Task: estimate the r²SCAN result for Y2MgPd3Ge4 (P-4m2).
Answer: plasma energy 4.24 eV, root-mean-square Fermi velocity 6.37 ×10⁵ m/s, ρλ 18.1 ×10⁻¹⁶ Ω m², minimum plasma frequency 3.30 eV, largest principal value of ω_p 4.64 eV and electrical resistivity times electron mean free path (ρ·λ) for transport along the best axis 15.7 ×10⁻¹⁶ Ω m²

Task: estimate the r²SCAN+rVV10 result for a-Si-La-Al-O-N (cation ratio Si:La:Al = 76:18:6, N/(N+O) = 0.59) (remark: a learned potential made the glass).
Answer: Cahill-Pohl minimum thermal conductivity at 300 K 1.2 W m-1 K-1, κ_min (Cahill-Pohl, high-T limit) 1.5 W m-1 K-1, longitudinal acoustic (LA) sound velocity v_LA 6.90 km s⁻¹ and shear sound velocity 3.75 km s⁻¹

Q: What does r²SCAN give for Fe2PdPt3 (Fddd)?
A: The zz component of the Fe electric-field-gradient tensor in its principal axis system is 1.01 ×10²¹ V/m², the Fe quadrupolar asymmetry parameter η_Q is 0.36, the zz component of the Pd electric-field-gradient tensor in its principal axis system is -3.65 ×10²¹ V/m², the Pd quadrupolar asymmetry parameter η_Q is 0.70, the absolute value of the nuclear quadrupole coupling constant of palladium is 58.3 MHz and the position of the highest-frequency peak in the palladium NQR spectrum is 16.2 MHz.

Task: estimate the r²SCAN result for a (302)-oriented La2BaO4 surface (Pnma).
Answer: surface energy σ 0.8 J m⁻²

Task: estimate the r²SCAN result for Y3Pt12Sn (P4/mmm).
Answer: density of states at the Fermi level with spin-orbit coupling 0.69 per eV per atom

Q: What does r²SCAN give for Ga4Se3S (P63mc) (+2.4% uniaxial strain along [1-100])?
A: The directional harmonic mean hole mass ⟨1/m_h*⟩⁻¹ is 0.340 m_e.

Q: What does r²SCAN give for AlIn2Zr3 (P4/mmm) (remark: metallic, and in good metals electrons carry most of the heat)?
A: The electronic thermal conductivity from the Wiedemann–Franz law at 300 K is 38 W m-1 K-1, the Pugh's ductility index (B/G) is 1.79, the longitudinal speed of sound is 5.08 km s⁻¹, the v_t is 2.88 km s⁻¹, the average speed of sound is 3.20 km s⁻¹, the Debye temp. is 345 K and the minimum lattice thermal conductivity is 0.79 W m-1 K-1.

Task: estimate the PBE+D3 result for Sr4V2O4(Se2O5)(SeO3)4 (Fdd2).
Answer: computed smallest valence-to-conduction band separation at the same k-point 2.65 eV
In the lab, it shows a band gap of 2.66 eV (powder, UV-vis diffuse reflectance).

Task: estimate the r²SCAN+rVV10 result for NdAgRbCl5 (C2/c).
Answer: energy separation between the two highest valence bands 0.05 eV

Q: What does PBEsol give for Co4V4SiGe3 (P-43m) (at 4 GPa)?
A: The computed band-gap energy is 0.6 eV.

Task: estimate the HSE06 + SOC result for MgGeSe2 (P-3m1).
Answer: intrinsic a-axis thermopower at 900 K -350 μV K⁻¹ and intrinsic c-axis thermopower at 900 K -319 μV K⁻¹

Q: What does PET-MAD-S 1.6 (machine-learned potential) give for a Ba dopant on a La site (next to 2 Si and 4 Te) in La5SiTe4 (I4/m) (substitution level 1/20)?
A: The substitutional energy is 0.2 eV.